DFT results

AuBa4Cu (space group P2/m, no. 10) / DFT (r2SCAN) / mean atomic volume 41.3 Å3/atom
cubic CdSe (space group F-43m, no. 216), uniaxial strain ε = -1% along [110] / MACE-MPA-0+D3(BJ) (machine-learned potential) / mean atomic volume 28.9 Å3/atom; vs observed: unstrained CdSe (P63mc): volume = 28.05 Å³/atom (diffraction)
ordered LaGe0.5Si0.5 (space group Cmc21, no. 36) / DFT (r2SCAN) / mean atomic volume 26.4 Å3/atom
Ga6LaZn (space group P4/mmm, no. 123) / PET-MAD-S 1.6 (machine-learned potential) / mean atomic volume 19.3 Å3/atom
AgAlZr2 (space group Pmmm, no. 47) / SCAN / mean atomic volume 19.3 Å3/atom
LiRu8Si16 (space group C2/m, no. 12), NSP calculation / DFT (r2SCAN) / mean atomic volume 13.7 Å3/atom
Ge2MgRh2Y (space group P-3m1, no. 164) / hybrid DFT (HSE06) / mean atomic volume 17.3 Å3/atom
CuMgRhZn (space group Pmmm, no. 47) / hybrid DFT (HSE06) / mean atomic volume 13.9 Å3/atom
HfSi2Ta2Zr (space group Fmm2, no. 42) / r2SCAN+SOC / mean atomic volume 17.2 Å3/atom
BaRh2Zn (space group R3m, no. 160) / DFT (r2SCAN) / mean atomic volume 23.3 Å3/atom
Eu2PbS3 (space group P-3m1, no. 164) / r2SCAN+rVV10 / mean atomic volume 25.6 Å3/atom
Lu6UO12 (space group R-3) / DFT (r2SCAN) / mean atomic volume 13.3 Å3/atom
Bi2FeO9Ra3 (space group P-3m1, no. 164) / r2SCAN+U / mean atomic volume 15.4 Å3/atom
Mn3Mo4 (space group P6/mmm, no. 191) / DFT (r2SCAN) / mean atomic volume 14.3 Å3/atom
CoGaGe (space group P4/nmm, no. 129) / DFT (r2SCAN) / mean atomic volume 14.2 Å3/atom
AlCd4InSi2Sr2 (space group C2, no. 5), 1.5 GPa / PET-OMAD-S (machine-learned potential) / mean atomic volume 22.5 Å3/atom
CdGeN2 (space group I-42d, no. 122) / LAK / mean atomic volume 13.6 Å3/atom
BaLaMnO6Sn (space group Cm, no. 8) / r2SCAN+U / mean atomic volume 13.3 Å3/atom
InIr5 (space group P-62m, no. 189) / DFT (r2SCAN) / mean atomic volume 15.2 Å3/atom
CoK2Pt2S4 (space group C2/m, no. 12) / DFT (r2SCAN) / mean atomic volume 23.3 Å3/atom
AsGaNi2 (space group P21/c, no. 14) / DFT (r2SCAN) / mean atomic volume 13.4 Å3/atom
BiHf (space group Cmcm, no. 63) / DFT (r2SCAN) / mean atomic volume 24.6 Å3/atom
C13H14ClN (space group P21, no. 4) / r2SCAN+rVV10 / mean atomic volume 9.8 Å3/atom
ordered Mo0.75W0.25 (space group Pm-3n, no. 223) / PET-OMat-S (machine-learned potential) / mean atomic volume 16.1 Å3/atom